Crystal, Space group, System, Method, Remark, Result, expt.
Li2In2GeS6, #9, -, r2SCAN, -, electronic permittivity 4.79; ionic permittivity 4.22; refractive index 2.19; birefringence 0.147; reflectance below the gap 0.139; electronic polarisability 33.7 Å³ per formula unit, -
GeSiTe3, #162, -, r2SCAN+D4, -, shear modulus 13 GPa; Young's modulus 33 GPa, -
Ba4NiO6, #167, -, r2SCAN+U, -, elastic constant (C11) 134 GPa; elastic constant (C12) 55.3 GPa; elastic constant (C13) 43.6 GPa; elastic constant (C33) 180 GPa; elastic constant (C44) 32.6 GPa; elastic constant (C14) -0.6 GPa, -
C11H9FN2O2, #2, -, r2SCAN+rVV10, -, formation energy -0.27 eV/atom, -
RbKFe2S4, #5, -, r2SCAN+rVV10, -, effective density of valence states at 300 K 6e+19 per cm³; distance to the next valence band of its spin 0.19 eV; distance to the valence top of the other spin 0.02 eV, -
PbZn3S4, #215, -, HSE06, -, calculated band gap 1.56 eV, -
YPt2Sn, #194, -, r2SCAN, -, "electrons per atom (filled shells, Y 4d) 2.0; band centre from the Fermi level (filled shells, Y 4d) -2.84 eV; electrons per atom (filled shells, Pt 5d) 9.0; band centre from the Fermi level (filled shells, Pt 5d) -3.37 eV; electrons per atom (filled shells, Sn 5s) 1.4; band centre from the Fermi level (filled shells, Sn 5s) -8.19 eV", -
NaLi2RuF6, #146, -, HSE06, -, sizes of the largest moments within atomic spheres (Ru) 0.66 μB, -
SrLa3MgAlO8, #38, "(1 1 0) facet, SrLa3MgAlO8 termination above SrLa3MgAlO8", r2SCAN, -, outer atoms move out from slab middle (Al) -0.09 Å; outer atoms move out from slab middle (Sr) -0.15 Å; outer atoms move out from slab middle (Mg) 0.08 Å, -
α-CuAlCl4, -, "Al-on-Cu antisite, optimal growth conditions for forming the defect", r2SCAN with HSE06 band edges, further charges may be stable, formation energy with Fermi level at valence band top (charge +2) 1.10 eV; formation energy with Fermi level at valence band top (charge +1) 2.79 eV; formation energy with Fermi level at valence band top (charge 0) 4.51 eV, -
ScInN2, #160, "biaxially strained by -1.5% in the (0001) plane, cell otherwise fixed", PET-MAD-S 1.6+D3(BJ) (machine-learned potential), -, "energy relative to the unstrained cell 7.143 meV/atom; mean in-plane stress, positive in tension -5.314 GPa", -
Au7GaGe2, #65, -, r2SCAN, -, resistivity times mean free path along worst axis 21.5 ×10⁻¹⁶ Ω m², -
Ba2Au2Ga, #12, -, r2SCAN, -, interband ε2 (3 eV) 3.9; interband ε2 (5 eV) 5.8, -
hexagonal delafossite CuScO2, -, Co substituting for Sc, HSE06, -, transition level above valence band (0/-1) 0.41 eV; transition level below conduction band (0/-1) 3.26 eV, -
Sr2Mg4Au3Zn, #115, -, r2SCAN, -, plasma frequency 4.69 eV; rms Fermi velocity 6.49 ×10⁵ m/s; resistivity times mean free path 15.8 ×10⁻¹⁶ Ω m²; lowest plasma frequency 3.64 eV; highest plasma frequency 5.14 eV; resistivity times mean free path along best axis 13.3 ×10⁻¹⁶ Ω m², -
Rh2O3(II)-type Fe2O3, Pbcn, -0.75% biaxial strain in the (100) plane, SevenNet-0 (machine-learned potential), -, volume 10.2 Å³/atom, unstrained Fe2O3 (R-3c): volume 10.04 Å³/atom (diffraction)
Ir2AlInO8, #2, -, revTPSS, doubtful: it includes the strain energy of another functional's geometry, energy of mixing from IrInO4 and IrAlO4 in the P21/c structure 27.35 meV/atom, -
USb, #225, -, LDA, -, volume 27.6 Å³/atom, volume 29.45 Å³/atom (diffraction)
Ba3Cr2O8, #5, -, r2SCAN+U, -, formation energy -2.69 eV/atom, -
Rb2Ni(CO3)2, #166, -, r2SCAN+U shifted to the HSE06 gap, -, refractive index at long wavelengths 1.66; electronic permittivity 2.75; refractive index at 589 nm 1.68; birefringence at long wavelengths 0.169; birefringence at 589 nm 0.181; Abbe number 57, -
CS14, R-3m, +1.5% biaxial strain in the (0001) plane, HSE06+D3, -, volume 28.5 Å³/atom, unstrained CS14 (R-3m): volume 25.30 Å³/atom (diffraction)
TiPoO4, #36, -, r2SCANh, -, calculated least direct gap 4.01 eV; calculated band gap with spin-orbit coupling 3.65 eV; density 7.07 g/cm³; energy above competing phases 32 meV/atom, -
MgZnSn2As4, I-4, "Sb on Sn's site, site 2b at 0 0 0.5, in the growth that favours it most", r2SCAN+rVV10 with HSE06 band edges, -, formation energy with Fermi level at valence band top (charge +1) 0.11 eV; formation energy with Fermi level at valence band top (charge 0) 1.08 eV, -
CaMnGe2O6, C2/c, -, r2SCAN+U, -, net magnetic moment 0.00 μB/atom, -